Simulation summary

## wurtzite InN (P63mc), temperature: 300
Boltzmann equation in PET-MAD, on a structure that the potential relaxed and DFT didn't results
remark: without scattering by electrons
mean LTC at 300 K (phonon Boltzmann equation, machine-learned force field): 110.18 W/m·K
κph at 300 K along the most thermally conductive direction, from the BTE using a machine learning potential (MLP): 123.67 W/m·K
lowest principal lattice thermal conductivity (LTC) at 300 K from a phonon BTE calculation with a machine learning potential (MLP): 103.44 W/m·K
κL,max/κL,min at 300 K (MLIP, BTE): 1.20
mean phonon thermal conductivity κph at 300 K for isotopically pure material (Boltzmann transport, machine-learned force field): 111.33 W/m·K
κL along a at 300 K (MLIP, BTE): 103.44 W/m·K
measured: thermal conductivity = 120 W/(m K) (295 K), thermal conductivity = 1 W/(cm K) (wurtzite, 300 K)

## Sr2Pd3Si5 (Ibam)
r2SCAN results
remark: metallic, and in good metals electrons carry most of the heat
K/G: 2.04
longitudinal sound velocity vL: 5.42 km s⁻¹
shear wave velocity: 2.95 km s⁻¹
Debye velocity: 3.29 km s⁻¹
Debye temperature: 372 K
amorphous limit of the lattice thermal conductivity: 0.91 W/m·K

## CO2 (P42/mnm), at 6 GPa
LDA results
minimum optical phonon frequency ω_min at the Γ point (imaginary modes negative): 170.7 cm-1

## Al4 As2 In1 P3 (R3m), at 4.5 GPa
r2SCAN results
minimum optical phonon frequency ω_min at the Γ point (imaginary modes negative): 46.98 cm-1
one-third of the trace of the high-frequency dielectric tensor: 7.954
orientationally averaged refractive index in the long-wavelength limit: 2.820
birefringence (ne − no): 0.024

## Nb2 Pd1 S6 (C2/m), n-type conduction
HSE06+SOC results
Seebeck coefficient S at T = 300 K and doping concentration 1e+18 cm⁻³: -26 uV/K
Seebeck coefficient S at T = 300 K and doping concentration 1e+19 cm⁻³: -52 uV/K
Seebeck coefficient S at T = 300 K and doping concentration 1e+20 cm⁻³: -152 uV/K
Seebeck coefficient S at T = 300 K and doping concentration 1e+21 cm⁻³: -29 uV/K

## Ba4 Mg1 O12 Sn3 (Im-3m)
r2SCAN results
remark: metallic, and in good metals electrons carry most of the heat
K/G: 1.93
longitudinal sound velocity vL: 5.82 km s⁻¹
shear wave velocity: 3.22 km s⁻¹
Debye velocity: 3.59 km s⁻¹
Debye temperature: 441 K
amorphous limit of the lattice thermal conductivity: 1.2 W/m·K

## Ba1 Mg1 S3 Sr1 (Pnma)
r²SCAN+rVV10 shifted to the HSE06 gap results
threshold energy for direct absorption of 1 per micrometer: 3.68 eV
calculated energy difference ΔE (absorption onset minus band gap): 0.38 eV
threshold energy for direct absorption of 10 per micrometer: 4.53 eV
α_direct at λ = 589 nm: 0.00 per μm
theoretical maximum power conversion efficiency of a 0.5 μm thick solar cell from direct absorption: 0.5 %

## Al5 Cu4 Pd1 (P4/mmm)
r2SCAN results
bulk modulus: 139 GPa

## W5Ge3 (P4/mmm)
r2SCAN results
theoretical density: 14.28 g/cm³
signed distance to the hull of all other phases (positive above): 275 meV atom⁻¹
cohesive energy: 6.16 eV per atom
D(EF): 0.48 per eV per atom

## Bi1 Br6 Hg1 Rb1 (P312)
LAK results
remark: doubtful: it includes the strain energy of another functional's geometry
E_form: -1.11 eV per atom

## Ni3Te2 (R32)
HSE06 results
calculated fundamental gap including spin–orbit effects: 0.00 eV

## Br8 Cs1 La1 Zn2 (R-3)
r²SCAN+rVV10 results
principal component of the electric field gradient at the cesium site: 2.42 ×10²¹ V/m²
electric field gradient asymmetry η at the cesium nucleus: 0.00
modulus of the cesium nuclear quadrupole coupling e²Qq/h: 0.201 MHz
highest zero-field quadrupole resonance frequency of the Cs nuclei: 0.043 MHz
principal component of the electric field gradient at the lanthanum site: -1.46 ×10²¹ V/m²
electric field gradient asymmetry η at the lanthanum nucleus: 0.00

## In5.333Sc0.667WO12 (R-3), random solid solution
r2SCAN results
mean separation between nearest-neighbor indium and oxygen atoms: 2.19 Å
mean separation between nearest-neighbor scandium and oxygen atoms: 2.15 Å

## Co1 Sb1 Te1 (P2_13)
r²SCAN+rVV10 results
theoretical density: 8.49 g/cm³
signed distance to the hull of all other phases (positive above): 37 meV atom⁻¹
cohesive energy: 3.56 eV per atom
measured: Co1 Sb1 Te1 (marcasite type, Pnnm): density = 8.11 g/cm³ (298 K, X-ray density)

## Nb1 O4 Tc1 (I4_1md)
r2SCAN results
largest atomic magnetic moment: 1.03 Bohr magnetons
magnetisation μ0M: 0.00 T

## Sr4MgIn3 (R-3m)
r2SCAN results
theoretical density: 4.39 g/cm³
signed distance to the hull of all other phases (positive above): 29 meV atom⁻¹
cohesive energy: 2.44 eV per atom
D(EF): 0.49 per eV per atom

## Ni2 Zr5 (P-1)
r2SCAN results
lattice constant a: 5.782 Å
cell length b: 6.297 Å
c lattice constant: 8.236 Å

## Co1 Gd1 H2 Sn1 (P6_3/mmc)
r2SCAN results
NN Co–H separation: 1.58 Å
NN Co–Sn separation: 2.49 Å
NN Gd–H separation: 2.54 Å

## Ba3 Co2 O9 Ru1 (Cm)
r²SCAN+U results
phonon cutoff frequency: 736 cm-1
maximum ωLO(Γ): 731 cm-1
arithmetic mean of the phonon frequencies: 324 cm-1
Debye temp. (from avg. phonon frequency): 622 K
largest gap in the phonon spectrum: 13 cm-1
vibrational zero-point energy: 60.3 meV atom⁻¹

## Na2NiGaF7 (Imma)
r²SCAN+U results
Néel temperature TN: 12 K
molecular-field ordering temperature: 25 K
Weiss temperature θW: -25 K
magnon energy bandwidth: 6.4 meV
spin-wave velocity along the fastest direction: 3.2 km s⁻¹
lowest spin-wave speed c_min: 1.4 km s⁻¹

## Al2Si2O7 (C2/c), O vacancy, site 8f at 0.21 0.42 0.11
DD-RSH-CAM results
remark: further charges may be stable
trap level Et − Ev (+2/0): 5.45 eV
trap depth Ec − Et (+2/0): 4.25 eV

## a-ZTO (Sn:Zn = 76:24)
r²SCAN+rVV10 results
remark: a learned potential made the glass
mass per unit volume: 6.44 g/cm³

## Fe3 Ga4 (C2/m), iron–gallium anti-site defect pair, charge: 0
r2SCAN results
ΔE for site exchange of a nearby atom pair: 1.03 eV

## CaMg30NbO32 (P4/mmm)
r2SCAN results
net magnetization: 0.00 Bohr magnetons per atom